formula & symmetry & case & functional & remark & volume [Å³/atom] & expt. \\
\hline
tetragonal Ge$_2$Sn & #138 & - & r²SCAN & - & 27 & - \\
tetragonal AuNb$_8$ & #139 & - & HSE06 & - & 18 & - \\
Sn4AsBr5 & C2/m & - & PET-OMat-S (machine-learned potential) & - & 36 & - \\
monoclinic AlSrZn$_{11}$ & #12 & - & r²SCAN & - & 16 & - \\
monoclinic FeO$_{16}$SbTi$_6$ & #12 & - & r²SCAN & - & 11 & - \\
Hf2CoIrNi2Si6 & R3m & 2 + 2 superlattice & r²SCAN & - & 15 & - \\
In2O3 & C2/m & - & PBEsol & - & 13 & In2O3 (R-3c): volume = 12.61 Å³/atom (diffraction) \\
TlAgB2Cl8 & R-3 & - & r²SCAN+rVV10 & - & 22 & - \\
monoclinic MnRh$_2$Se$_2$Te$_2$ & #12 & - & r²SCAN & - & 22 & - \\
tetragonal CuO$_6$W$_2$ & #123 & - & r²SCAN & - & 13 & - \\
SrPb4Se4S & Immm & -3% biaxial strain in the (100) plane & HSE06 & - & 28 & - \\
LaO(O2) & Cmcm & - & r²SCAN & - & 13 & - \\
rhombohedral Al$_2$In$_3$P$_2$Sb$_3$ & #160 & - & PBEsol & - & 29 & - \\
tetragonal Al$_4$As$_3$GaN$_2$ & #119 & at a pressure of 3 GPa & PBEsol & - & 16 & - \\
Ag7Sn & Fm-3m & +0.5% biaxial strain in the (111) plane & LDA & - & 17 & - \\
cubic Fe$_3$RuSc$_4$ & #229 & - & HSE06 & doubtful: the cell isn't fully relaxed & 17 & - \\
Ag4AlGa & P321 & - & PET-OMat-S (machine-learned potential) & - & 17 & - \\
orthorhombic ordered PbSe$_{0.75}$Te$_{0.25}$ & #47 & - & MACE-MPA-0 (machine-learned potential) & - & 32 & - \\
rhombohedral Mo$_2$N$_3$V & #155 & - & PBEsol & - & 9 & - \\
monoclinic O$_2$Sc$_5$ & #15 & - & r²SCAN & - & 17 & - \\
orthorhombic CaO$_5$V$_2$ & #59 & - & r²SCAN+U & - & 12 & - \\
GeSeS & P42/nmc & - & r²SCAN & - & 26 & - \\
orthorhombic B$_2$C$_2$Mg & #64 & - & r²SCAN & - & 10 & - \\
tetragonal Cu$_2$FeZn$_4$ & #139 & - & PBEsol & - & 14 & - \\